DFT results

Compound & Space group & Case & Functional & Remark & Result & observed \\
\hline
triclinic C6H4O4N2·H2O & P-1 & - & r2SCAN+rVV10 & - & volume 9.0 Å³ per atom & volume = 9.83 Å³/atom (293 K, diffraction) \\
orthorhombic Nb2Pd intermetallic & Fmmm & - & r²SCAN & - & mean Bader charge (Nb) 0.43 e; mean Bader charge (Pd) -0.86 e & - \\
rhombohedral Ca2BN2H & R-3m & - & GGA-PBEsol & - & theoretical band gap 3.13 eV & - \\
tetragonal Ta5Mo intermetallic & P4/mmm & (110) surface plane, 6.9 Å thick layer & r2SCAN+SOC & doubtful: it includes the strain energy of another functional's geometry & surface energy 2.71 J/m² & - \\
Zr2ON2 & P1 & C on N's site, site 1a at 0.98 1.0 0.74 & r2SCAN with HSE06 band edges & - & unpaired electrons (charge +2) 1; unpaired electrons (charge +1) 0.00; unpaired electrons (charge -1) 0.00 & - \\
monoclinic rubidium cobalt hydride (RbCoH4) & C2/m & - & r²SCAN & - & energy above hull 94 meV/atom; cohesive energy 2.55 eV/atom; density 3.35 g/cm³ & - \\
orthorhombic scandium phosphide (Sc3P2) & Pnma & - & r²SCAN & - & resistivity rise at 300 K 0.39 % per K; resistivity at 77 K 6.9 μΩ cm; resistivity of 8nm wire along best of three axes at 300 K 48 μΩ cm; current weighted mean free path at 300 K 5.1 nm; Drude lifetime at 300 K 19 fs; electronic thermal conductivity by Wiedemann Franz at 300 K 11 W/(m K) & - \\
HfNbCrN3 & C2 & - & r²SCAN & - & lattice constant a 5.385 Å; lattice constant b 9.333 Å; lattice constant c 3.084 Å; density 9.549 g/cm³; mean distance to the nearest neighbour 2.146 Å & - \\
rhombohedral K2SrS2O8 & R-3m & - & r²SCAN & - & field gradient Vzz (K) -0.41 ×10²¹ V/m²; field gradient's asymmetry (K) 0.00; quadrupole coupling size (K) 0.603 MHz; highest NQR line (K) 0.302 MHz; field gradient Vzz (Sr) -8.11 ×10²¹ V/m²; field gradient's asymmetry (Sr) 0.00 & - \\
Ta2B/GaN(000-1) contact & - & - & r2SCAN with HSE06 band edges & this method failed its lab check & electron barrier 0.53 eV; hole barrier 2.63 eV & - \\
alpha-WC & - & Nb_W, 1 out of 18 & GGA-PBEsol & - & substitution energy 0.11 eV & - \\
Al3As2Sb & P3m1 & - & PET-OMat-S (machine-learned potential) & without LO-TO splitting & highest zone-center phonon 356 cm⁻¹ & - \\
C2H4O2SSe & Pc & at 1.5 GPa & TM & - & electron effective mass 0.93 electron masses & - \\
Mo4N3 & Cmmm & - & PET-OMAD-S (machine-learned potential) & - & shear modulus (Hill average) 151.5 GPa; Young's modulus (Hill average) 395.0 GPa; Poisson's ratio (Hill average) 0.303; longitudinal speed of sound in a polycrystal 7.506 km/s; transverse speed of sound in a polycrystal 3.988 km/s; elastic Debye temperature 603.9 K & - \\
olivine FeMgSiO4 & - & for T = 300 K & r2SCAN+U & - & cubic forces at classical thermal displacements percent of harmonic 14; four phonon percent of heat carrying phonons scattering 8; tunnelling percent of conductivity 7 & - \\
Al4NP2Sb & Ima2 & - & HSE & - & theoretical band gap 0.00 eV & - \\